Simulation summary

[r2SCAN+rVV10] La2SnAs4 (P-4m2), 119Sn Mössbauer spectrum: isomer shift against CaSnO3 or SnO2 (Sn) = 2.78 mm/s, quadrupole splitting (Sn) = 0.29 mm/s, field gradient Vzz (Sn) = -3.52 ×10²¹ V/m², field gradient's asymmetry (Sn) = 0.00
[r2SCAN+rVV10] Tl7Ag36Te22 (Fm-3m): nearest neighbours (Ag–Te) = 2.84 Å, nearest neighbours (Tl–Ag) = 3.49 Å, nearest neighbours (Tl–Te) = 3.51 Å
[r2SCAN+rVV10] Ca2As2Te (I4/mmm): interband ε2 (0.5 eV) = 2.0, interband ε2 (0.75 eV) = 12, interband ε2 (1 eV) = 8.4, interband ε2 (1.25 eV) = 4.4, interband ε2 (1.5 eV) = 2.2, interband ε2 (2 eV) = 0.97
[r2SCAN meta-GGA] YAg2ScO4 (P2/c): formation energy = -2.48 eV/atom
[r2SCAN meta-GGA] Ni2Bi3Te (C2/m): interband ε2 (0.5 eV) = 80, interband ε2 (0.75 eV) = 56, interband ε2 (1 eV) = 39, interband ε2 (1.25 eV) = 32, interband ε2 (1.5 eV) = 31, interband ε2 (2 eV) = 24
[the RPA on formation and cohesion (on r2SCAN's orbitals)] TiVC (I-42d) (remark: from hcp Ti): formation energy by the RPA = -0.58 eV per atom
[optB88-vdW] InGaAl3P5 (P1), substitutional Cd on the Al site (site 2 of 3), 1 in 12: calculated widest gap near the Fermi level = 1.539 eV, calculated gap between filled and empty levels = 0.000 eV
[MACE-MPA-0 (machine-learned potential)] ZrPtGe (P-62m): formation energy = -0.92 eV/atom
[r2SCAN+rVV10] I41/amd Sn(101) on P63/mmc V2AlC(0001): work of separation = 3.38 J/m², shortest distance across = 2.73 Å, contact potential = -0.555 eV
[r2SCAN meta-GGA] RuRh3Ga4 (P4/mmm): states at the Fermi level per eV per atom of its element (Ru 4d) = 0.27, states at the Fermi level per eV per atom of its element (Rh 4d) = 0.29, states at the Fermi level per eV per atom of its element (Ga 4s) = 0.027, states at the Fermi level per eV per atom of its element (Ga 4p) = 0.077
[r2SCAN meta-GGA] Ni2MnTe3 (C2/m): magnetisation = 0.23 T, spin polarisation at Fermi level = 7 %
[r2SCAN meta-GGA] Zr4Ir2In5 (P2/m): formation energy = -0.61 eV/atom
[a dielectric-dependent hybrid + spin-orbit coupling] CaTi0.5Hf0.5O3–YLu0.5Al0.5O3 heterointerface grown on SrTiO3(001): hole barrier from the first layer into the second = -0.429 eV, calculated first layer's gap = 4.915 eV, calculated second layer's gap = 7.161 eV
[r2SCAN+rVV10 and r2SCAN] Y2ScIn3Se6 (C2/m): strongest infrared line = 159 cm-1, strongest infrared line's intensity = 947 km/mol, total infrared intensity = 4689 km/mol, highest polar longitudinal frequency = 256 cm-1
[r2SCAN meta-GGA] Li3VO4 (I-42m): static dielectric constant = 6.5 [experimental value: Li3VO4 (Pmn21): static permittivity = 6.65 (powder, microwave dielectric measurement)]
[r2SCAN with HSE06 band edges] CaZn3O4 (Cm), missing Ca atom: transition level above valence band (-1/-2) = 2.15 eV, transition level below conduction band (-1/-2) = 0.88 eV
[r2SCAN + spin-orbit coupling] Mg3In2S6 (R3), electrons: Seebeck coefficient at 600 K (doping 1e+18 per cm³) = -427 μV/K, Seebeck coefficient at 600 K (doping 1e+19 per cm³) = -235 μV/K, Seebeck coefficient at 600 K (doping 1e+20 per cm³) = -84 μV/K
[HSE06 + spin-orbit coupling] NaInO2 (R-3m), holes: Seebeck coefficient at 900 K (doping 1e+18 per cm³) = 922 μV/K, Seebeck coefficient at 900 K (doping 1e+19 per cm³) = 723 μV/K, Seebeck coefficient at 900 K (doping 1e+20 per cm³) = 525 μV/K, Seebeck coefficient at 900 K (doping 1e+21 per cm³) = 326 μV/K
[r2SCAN meta-GGA] RbAgAc2F8 (Pmmm): volume = 18.2 Å³/atom
[Boltzmann equation in PET-MAD, on a structure that the potential relaxed and DFT didn't] CaMg5Pb3 (Imm2), temperature: 300: share of the lattice thermal conductivity that is tunnelling between modes at 300 K by the Boltzmann equation in a learned potential = 6.95 %, share of the heat-carrying phonons' scattering that is by four-phonon collisions at 300 K by the Boltzmann equation in a learned potential = 8.7 %, free path beyond which half of the heat is carried at 300 K by the Boltzmann equation in a learned potential = 38.6 nm, lattice thermal conductivity along a at 300 K by the Boltzmann equation in a learned potential = 3.03 W/(m K), lattice thermal conductivity along b at 300 K by the Boltzmann equation in a learned potential = 2.01 W/(m K), lattice thermal conductivity along c at 300 K by the Boltzmann equation in a learned potential = 2.41 W/(m K)
[HSE06 + spin-orbit coupling] rhombohedral GaF3, holes (remark: The holes are so heavy that they may hop rather than move in bands, which the calculation assumes): highest power factor over relaxation time (300 K) = 24 ×10¹⁰ W/(m K² s), highest power factor over relaxation time (600 K) = 26 ×10¹⁰ W/(m K² s), highest power factor over relaxation time (900 K) = 24 ×10¹⁰ W/(m K² s)
[r2SCAN meta-GGA] V3NiIr2 (Cmmm): states at the Fermi level = 0.85 per eV per atom
[r2SCAN+U] RbNiPdF6 (C2): electron effective mass = 27.00 m_e
[r2SCAN meta-GGA] RhNb3S6 (P-1): plasma frequency = 1.38 eV, rms Fermi velocity = 2.38 ×10⁵ m/s, resistivity times mean free path = 65.7 ×10⁻¹⁶ Ω m², lowest plasma frequency = 1.11 eV, highest plasma frequency = 1.69 eV, resistivity times mean free path along best axis = 46.4 ×10⁻¹⁶ Ω m²